Ca2NiSi (R3m) was studied in r2SCAN+rVV10, where its interband ε2 (0.5 eV) equals 93, its interband ε2 (0.75 eV) equals 24, its interband ε2 (1 eV) equals 22, its interband ε2 (1.25 eV) equals 9.2, its interband ε2 (1.5 eV) equals 8.5 and its interband ε2 (2 eV) equals 8.0.
copper tantalum fluoride (CuTaF6) (R-3) was studied in DFT (r2SCAN), where its gap slope with pressure equals -20.4 meV/GPa, its theoretical gap slope with log volume equals 0.30 eV, its theoretical least direct gap slope with log volume equals 0.17 eV and its hydrostatic bulk modulus equals 14.8 GPa.
Within DFT (r2SCAN), lithium actinium copper oxide (LiAc4CuO8) (Cmmm) is found to have a theoretical band gap of 0.53 eV.
Within r2SCAN shifted to the HSE06 gap, silver aluminum fluoride (Ag2AlF5) (Immm) is found to have a refractive index at long wavelengths of 1.59, an electronic permittivity of 2.54, a refractive index at 589 nm of 1.61, a birefringence at long wavelengths of 0.066, a birefringence at 589 nm of 0.075 and a Abbe number of 48.
Within DFT (r2SCAN), La2ZnTiO6 (P21/c) is found to have a shear modulus of 72.8 GPa, a Young's modulus of 190 GPa, a Poisson ratio of 0.31, a density of 6.54 g/cm³, a hydrostatic bulk modulus of 164 GPa and a universal anisotropy index of 0.21.
Ag2O (R-3m) (+1.2% biaxial strain in the (0001) plane) was studied in r2SCAN+rVV10, where its theoretical band gap equals 0.00 eV. Experiment gives unstrained Ag2O (Pn-3m) a band gap of 1.4 eV (direct, approximate).
potassium lithium iron chloride (KLiFeCl4) (P2_1) was studied in r2SCAN+U+rVV10, where its energy above hull equals 67 meV/atom and its density equals 2.54 g/cm³.
Nb on Ti's site next to a vacancy of Ti in anatase TiO2 (I41/amd) was studied in DFT (r2SCAN) (remark: the host may rearrange around Nb_Ti–v_Ti(+1); the host may rearrange around v_Ti(0)), where its binding energy (positive if they attract) (Nb_Ti(+1) + v_Ti(0) → Nb_Ti–v_Ti(+1)) equals 0.36 eV.
Within DFT (r2SCAN), TiVGeC (P-3m1) is found to have a shear modulus of 121 GPa, a Young's modulus of 298 GPa, a Poisson ratio of 0.23, a density of 6.10 g/cm³, a hydrostatic bulk modulus of 183 GPa and a universal anisotropy index of 0.17.
Within hybrid DFT (HSE06), the (100) surface of Mg4Te3Se (P-4m2) (ending in Mg2TeSe over Mg2Te2, from the bulk band edges) is found to have a surface ionization energy of 6.24 eV.
Li6Y(BO3)3 (P2_1/c) was studied in DFT (r2SCAN), where its formation energy equals -2.67 eV/atom.
Holes in Zn2TiO4 (P4322) was studied in HSE06 + spin-orbit coupling, where its highest power factor over relaxation time (300 K) equals 24 ×10¹⁰ W/(m K² s), its highest power factor over relaxation time (600 K) equals 36 ×10¹⁰ W/(m K² s) and its highest power factor over relaxation time (900 K) equals 36 ×10¹⁰ W/(m K² s).
indium iodide (In5I6) (C2/m) was studied in r2SCAN+rVV10, where its plasma frequency equals 2.01 eV, its rms Fermi velocity equals 4.19 ×10⁵ m/s, its resistivity times mean free path equals 53.3 ×10⁻¹⁶ Ω m², its lowest plasma frequency equals 1.29 eV, its highest plasma frequency equals 2.47 eV and its resistivity times mean free path along best axis equals 37.5 ×10⁻¹⁶ Ω m².
potassium neptunium plutonium bromide (K2NpPuBr8) (P-1) was studied in hybrid DFT (HSE06), where its theoretical least direct gap equals 2.68 eV.
Within DFT (r2SCAN), yttrium copper germanide (YCu2Ge2) (I4/mmm) is found to have a thermal pressure at 300 K (a) of 4.9 MPa/K, a thermal pressure at 300 K (b) of 4.9 MPa/K and a thermal pressure at 300 K (c) of 3.9 MPa/K.
chromium cobalt arsenide (Cr3CoAs4) (P2/m) was studied in r2SCAN + spin-orbit coupling, where its orbital moments (spins along b, Co) equals 0.046 μB.
Within r2SCAN+D4, Sb3AsTe6 (R3m) is found to have a theoretical Kane energy of the transition across the least direct gap of 0.65 eV.
strontium calcium copper fluoride (SrCaCu2F8) (I-4) was studied in r2SCAN+U, where its formation energy equals -3.01 eV/atom.
Within hybrid DFT (HSE06), the (101) surface of InBi (P4/nmm) (3.5 Å film) is found to have a theoretical band gap of 0.00 eV.
Ba2GaAsO (P2_1/m) (temperature: 600 K) was studied in r2SCAN+rVV10, where its lattice thermal conductivity within one 100 nm grain (a) equals 0.64 W/(m K), its lattice thermal conductivity within one 100 nm grain (b) equals 0.91 W/(m K) and its lattice thermal conductivity within one 100 nm grain (c) equals 0.62 W/(m K).
Within PBEsol on HSE06 bands, holes in Sn3GeO8 (Immm) is found to have a density of states mass of all valleys at 300 K of 1.5 m_e, an effective density of states at 300 K of 4.5 ×10¹⁹ per cm³, a modelled Seebeck coefficient at 1e18 per cm3 at 300 K of 490 μV/K, a modelled highest power factor at 300 K of 3.9 μW/(cm K²), an electronic permittivity of 4.10 and a static permittivity of 13.5.
the interface of KTaO3 with Sr0.5Pb0.5Hf0.75Ge0.25O3, (001) orientation, at the in-plane lattice constant of KTaO3 was studied in a dielectric-dependent hybrid + spin-orbit coupling (remark: this method failed a lab check: barrier for electrons), where its electron barrier from the first layer into the second equals 1.354 eV.
Within r2SCAN+rVV10, Na (110) [Im-3m]/SmRh (110) [Pm-3m], lattice match 2 is found to have a work of separation of 1.02 J/m², a shortest distance across of 2.86 Å and a contact potential of -0.548 eV.
Within MACE-MPA-0+D3(BJ) (machine-learned potential), Sr3SiO5 (P-43m) is found to have a shear modulus (Hill average) of 40.48 GPa, a Young's modulus (Hill average) of 104.4 GPa, an elastic constant C11 of 117.5 GPa, an elastic constant C12 of 65.31 GPa, an elastic constant C44 of 54.36 GPa and a Poisson's ratio (Hill average) of 0.290.
sodium bismuth copper fluoride (NaBiCu2F8) (I422) (temperature: 300 K) was studied in DFT (r2SCAN), where its lattice thermal conductivity (a) equals 1.4 W/(m K), its lattice thermal conductivity (b) equals 1.4 W/(m K) and its lattice thermal conductivity (c) equals 1.4 W/(m K).
MnOBr (Pmmn) was studied in DFT (LDA) (remark: doubtful: it includes the strain energy of another functional's geometry), where its formation energy equals -1.33 eV/atom.
Se on P's site next to a vacancy of In in zinc-blende InP (F-43m) was studied in DFT (r2SCAN) (remark: Se_P–v_In can rearrange into a lower defect), where its transition level above valence band (0/-1) equals 0.22 eV and its transition level above valence band (-1/-2) equals 0.47 eV.
Within r2SCAN+rVV10, R-3m PtCoO2(0001) on P21/c SrNb2O6(011) (remark: this method failed a lab check: work of separation) is found to have a work of separation of 1.52 J/m².
β-HgS (F-43m) was studied in r2SCAN+rVV10 (remark: without LO-TO splitting), where its highest zone-center phonon equals 166 cm-1. Experimentally, HgS (F-43m) has a highest zone-centre phonon of 177 cm⁻¹ (film, optical spectra).
niobium vanadium germanide (Nb5V5Ge6) (Amm2) was studied in DFT (r2SCAN), where its mean Bader basin volume (Nb) equals 16.0 Å³, its mean Bader basin volume (V) equals 11.1 Å³ and its mean Bader basin volume (Ge) equals 18.2 Å³.
Holes in cadmium zinc sulfide (CdZnS2) (Pmc2_1) was studied in HSE06 + spin-orbit coupling, where its Seebeck coefficient at 600 K (doping 1e+18 per cm³) equals 637 μV/K, its Seebeck coefficient at 600 K (doping 1e+19 per cm³) equals 440 μV/K, its Seebeck coefficient at 600 K (doping 1e+20 per cm³) equals 257 μV/K and its Seebeck coefficient at 600 K (doping 1e+21 per cm³) equals 115 μV/K.
Within DFT (PBEsol), indium bismuth antimonide (In8BiSb) (P-3m1) (superlattice period 1 + 1) is found to have a formation energy of 0.03 eV/atom.